DFT results

Task: estimate the r²SCAN result for HfVGe2 (hafnium vanadium germanide) (#123) (remark: not the ground state; doubtful; without LO-TO splitting).
Answer: highest optical phonon frequency at Γ 275 cm-1

Task: estimate the LDA result for rock-salt ZnO (Fm-3m) (at 12 GPa) (remark: without LO-TO splitting).
Answer: highest optical phonon frequency at Γ 303 cm-1
Experimentally, ZnO (P63mc) at ambient pressure has a highest zone-centre phonon of 551.7 cm⁻¹ (single crystal, 10 K, inelastic neutron scattering).

Task: estimate the PBEsol result for B2NP (#156) (biaxially strained by -0.75% in the (0001) plane) (remark: without LO-TO splitting).
Answer: highest optical phonon frequency at Γ 956 cm-1

Task: estimate the PET-OMAD-S (machine-learned potential) result for zinc-blende aluminium phosphide (#216) (biaxially strained by -0.8% in the (110) plane) (remark: without LO-TO splitting).
Answer: highest optical phonon frequency at Γ 439 cm-1
Experiment gives unstrained AlP (F-43m) a zone-centre TO phonon of 13.2 THz.

Task: estimate the PBEsol result for ordered Si0.5Ge0.5O2 (#65) (remark: without LO-TO splitting).
Answer: highest optical phonon frequency at Γ 872 cm-1

Task: estimate the PBE+D3(BJ) result for ordered GaSe0.75S0.25 (#156) (remark: without LO-TO splitting).
Answer: highest optical phonon frequency at Γ 333 cm-1
Experimentally, GaSe0.75S0.25 (alloy, P-6m2) has a highest zone-centre phonon of 324.9 cm⁻¹ (300 K, Raman scattering).

Q: What does PBEsol give for sinoite (disilicon dinitride oxide) (under 8 GPa pressure) (remark: without LO-TO splitting)?
A: The highest optical phonon frequency at Γ is 1068 cm-1.

Task: estimate the PBEsol+D3 result for cubic strontium difluoride (#225) (remark: without LO-TO splitting).
Answer: highest optical phonon frequency at Γ 285 cm-1
Experimentally, SrF2 (Fm-3m) has a highest zone-centre phonon of 383 cm⁻¹ (fluorite, 300 K).